Computed values

cubic TiFe4Rh (space group F-43m) / r2SCAN / E_hull 113 meV per atom / atomization energy per atom 4.96 eV per atom / Fermi-level density of states 0.85 per eV per atom / band value of the electronic specific heat coefficient 12.00 mJ/(mol K²) / mass density 7.98 g/cm^3
Cr2Co3Cu (space group P4/mmm), on the lattice of Cr2Rh3Cu / PBEsol+DMFT / coefficient of the T-linear term in the electronic heat capacity 40.800 mJ/(mol K²)
cubic TlTe2O6 (space group Fd-3m) / r2SCAN / E_hull 24 meV per atom / atomization energy per atom 3.62 eV per atom / Fermi-level density of states 0.03 per eV per atom / band value of the electronic specific heat coefficient 0.72 mJ/(mol K²) / mass density 6.57 g/cm^3 / DFT+SOC formation energy -0.956 eV per atom
amorphous Si61B33H6 (at.%, 2.066 g/cm3) / r2SCAN+rVV10 (remark: a learned potential made the glass) / lattice vibrational entropy at 300 K 1.95 k_B per atom / vibrational zero-point energy 84.6 meV per atom
CsCuAmSe3 (space group Cmcm) / r2SCAN+rVV10 / E_hull 0.0 meV per atom / atomization energy per atom 3.89 eV per atom / Fermi-level density of states 0.38 per eV per atom / band value of the electronic specific heat coefficient 5.46 mJ/(mol K²) / mass density 6.46 g/cm^3 / DFT+SOC formation energy -1.315 eV per atom
monoclinic ScAsO3 (space group C2/c) / r2SCAN / CV,m at 50 K 13.5 J/(mol K) / CV,m at 100 K 38.0 J/(mol K) / CV,m at 200 K 75.5 J/(mol K) / CV,m at 298 K 95.5 J/(mol K) / CV,m at 600 K 115.5 J/(mol K) / CV,m at 1000 K 121.5 J/(mol K)
CrPd6Ga (space group P4/mmm) / r2SCAN / E_hull 29 meV per atom / atomization energy per atom 4.17 eV per atom / Fermi-level density of states 0.96 per eV per atom / band value of the electronic specific heat coefficient 18.08 mJ/(mol K²) / mass density 10.76 g/cm^3
monoclinic VNiGe (space group P21/m) / PBEsol+DMFT / coefficient of the T-linear term in the electronic heat capacity 5.145 mJ/(mol K²)
orthorhombic V4FeRu3 (space group Pmmm) / r2SCAN / E_hull 57 meV per atom / atomization energy per atom 5.53 eV per atom / Fermi-level density of states 0.98 per eV per atom / band value of the electronic specific heat coefficient 18.48 mJ/(mol K²) / mass density 8.88 g/cm^3
Pt7Ni (space group Fm-3m) / PBEsol+DMFT / coefficient of the T-linear term in the electronic heat capacity 31.784 mJ/(mol K²)
tetragonal Mg6CuZn (space group I4/mmm) / r2SCAN / E_hull 56 meV per atom / atomization energy per atom 1.98 eV per atom / Fermi-level density of states 0.36 per eV per atom / band value of the electronic specific heat coefficient 6.80 mJ/(mol K²) / mass density 2.94 g/cm^3
orthorhombic TlAgTe (space group Pnma) / r2SCAN+rVV10 / vibrational entropy at 50 K 51.0 J/(mol K) / vibrational entropy at 100 K 94.2 J/(mol K) / vibrational entropy at 200 K 143.4 J/(mol K) / vibrational entropy at 298 K 172.8 J/(mol K) / vibrational entropy at 600 K 224.7 J/(mol K) / vibrational entropy at 1000 K 263.1 J/(mol K) [observed: standard entropy = 168.8 J/(mol K) (298 K, EMF against temperature)]
tetragonal Ca4Ag3Ga (space group P4/mmm) / r2SCAN / E_hull 34 meV per atom / atomization energy per atom 2.80 eV per atom / Fermi-level density of states 0.66 per eV per atom / band value of the electronic specific heat coefficient 12.48 mJ/(mol K²) / mass density 4.63 g/cm^3
trigonal Ta3NbVN5 (space group P3m1) / PBEsol+DMFT / coefficient of the T-linear term in the electronic heat capacity 1.30 mJ/(mol K²)
Mg4NiPtS8 (space group C2/m), -1.6% uniaxial strain along [100] / PBEsol+DMFT / coefficient of the T-linear term in the electronic heat capacity 8.83 mJ/(mol K²)
Mn3Pt (space group Pm-3m) / PBEsol+DMFT / coefficient of the T-linear term in the electronic heat capacity 57.44 mJ/(mol K²)
tetragonal Ba11In6O3 (space group I4/mcm) / r2SCAN / CV,m at 50 K 304 J/(mol K) / CV,m at 100 K 422 J/(mol K) / CV,m at 200 K 476 J/(mol K) / CV,m at 298 K 488 J/(mol K) / CV,m at 600 K 496 J/(mol K) / CV,m at 1000 K 498 J/(mol K)
vaesite (NiS2) / PBEsol+DMFT / coefficient of the T-linear term in the electronic heat capacity 7.563 mJ/(mol K²)
Nb2Co (space group I4/mcm) / PBEsol+DMFT / coefficient of the T-linear term in the electronic heat capacity 7.119 mJ/(mol K²)
orthorhombic Tb3Os (space group Pnma) / r2SCAN (remark: 4f levels left out) / E_hull 0.0 meV per atom / Fermi-level density of states 0.64 per eV per atom / band value of the electronic specific heat coefficient 6.00 mJ/(mol K²) / mass density 10.38 g/cm^3 / DFT+SOC formation energy -0.291 eV per atom
trigonal Ca3TeS2 (space group P-3m1) / r2SCAN+rVV10 / vibrational entropy at 50 K 15.0 J/(mol K) / vibrational entropy at 100 K 58.2 J/(mol K) / vibrational entropy at 200 K 136.2 J/(mol K) / vibrational entropy at 298 K 190.8 J/(mol K) / vibrational entropy at 600 K 291.6 J/(mol K) / vibrational entropy at 1000 K 367.2 J/(mol K)
monoclinic Ba2Pr2Co4O11 (space group P2/m) / r2SCAN+U / E_hull 15 meV per atom / Fermi-level density of states 0.11 per eV per atom / band value of the electronic specific heat coefficient 4.8 mJ/(mol K²) / mass density 6.70 g/cm^3 / total moment (4f moments not included) 0.00 μB per formula unit
VMnAs (space group P4/nmm) / r2SCAN / E_hull 0.0 meV per atom / atomization energy per atom 4.09 eV per atom / Fermi-level density of states 0.39 per eV per atom / band value of the electronic specific heat coefficient 2.79 mJ/(mol K²) / mass density 6.70 g/cm^3
trigonal Pt3Ir2Co5 (space group P3m1), (0001) biaxial strain, ε = +0.75% / PBEsol+DMFT / coefficient of the T-linear term in the electronic heat capacity 158.7 mJ/(mol K²)